monoclinic NaSrB5O9 [P2_1/c, monoclinic] was studied in r2SCAN, where its hole effective mass at 8 degrees from the direction perpendicular to the bc plane equals 11 mₑ, its m*h,b equals 13 mₑ and its effective mass of holes at 8° to the c-axis equals 21 mₑ.
Within r2SCAN+rVV10, PrMg2(111)/InSe(0001) (P6_3/mmc) is found to have a shortest interatomic distance across the interface of 2.52 Å and an interface dipole barrier of -1.81 eV.
rhombohedral Ta2CTe2 [R-3m, rhombohedral] was studied in r2SCAN+rVV10, where its EFG asymmetry parameter η at the Te site equals 0.00.
tetragonal Mn2AlPb [I4mm, tetragonal] was studied in PBEsol, where its ΘD (elastic) equals 363.1 K.
TiMnO3-II (at 2.5 GPa) was studied in r2SCAN, where its average volume per atom equals 10.5 Å3/atom. In the lab, TiMnO3 (R-3) at ambient pressure shows a volume of 10.89 Å³/atom (diffraction).
ZnZr2Se4 [Fd-3m] was studied in r2SCAN, where its DOS at the Fermi level equals 0.61 per eV per atom.
tetragonal YAu2SnAl [P4/nmm, tetragonal] was studied in PBEsol, where its n(589 nm) equals 3.125 and its k (193 nm) equals 1.807.
rhombohedral Cu3VSSe3 [R3m, rhombohedral] was studied in PBEsol+U, where its hole eff. mass (directional harmonic avg.) equals 0.568 mₑ.
Within r2SCAN+rVV10 with HSE06 band edges, ZrSe2 on Mo0.75W0.25S2 is found to have a conduction band lineup (ZrSe2 measured from Mo0.75W0.25S2) of -0.817 eV.
rhombohedral Sc4PdAgGa2 [R-3m, rhombohedral] was studied in r2SCAN, where its minimum Sc–Pd interatomic distance equals 2.83 Å, its minimum Sc–Ga interatomic distance equals 2.87 Å and its minimum Sc–Ag interatomic distance equals 2.93 Å.
Within r2SCAN, tetragonal Ni3RhGa4 [P4/mmm, tetragonal] is found to have a magnetic moment of 0.00 Bohr magnetons per atom.
tetragonal Nb2WAl [P4/mmm, tetragonal] was studied in PBEsol+DMFT, where its calculated band-gap energy equals 0.00 eV.
Al3BN2As2 [P3m1] (on the lattice of Al3BN2P2) was studied in HISS, where its electronic DOS in a window of about ±0.2 eV centered on the Fermi energy equals 0.040 states/eV per atom.
trigonal NiAgBi2 [P-3m1, trigonal] was studied in r2SCAN, where its rigidity modulus equals 27 GPa and its tensile modulus equals 73 GPa.
orthorhombic indium orthoniobate [Cmmm, orthorhombic] was studied in r2SCAN with spin–orbit coupling, where its VB spin splitting equals 0.00 meV, its linear-in-k valence-band spin-splitting parameter equals 0.00 eV Å, its conduction-band spin splitting equals 0.00 meV and its linear spin-splitting coefficient of the conduction band equals 0.00 eV Å.
CsTmZnTe3 [Cmcm] was studied in HSE06 (remark: 4f levels left out), where its calculated minimum vertical gap between the valence and conduction bands equals 2.11 eV, its calculated band gap in the presence of spin-orbit coupling equals 1.86 eV and its calculated direct band gap with SOC equals 1.88 eV.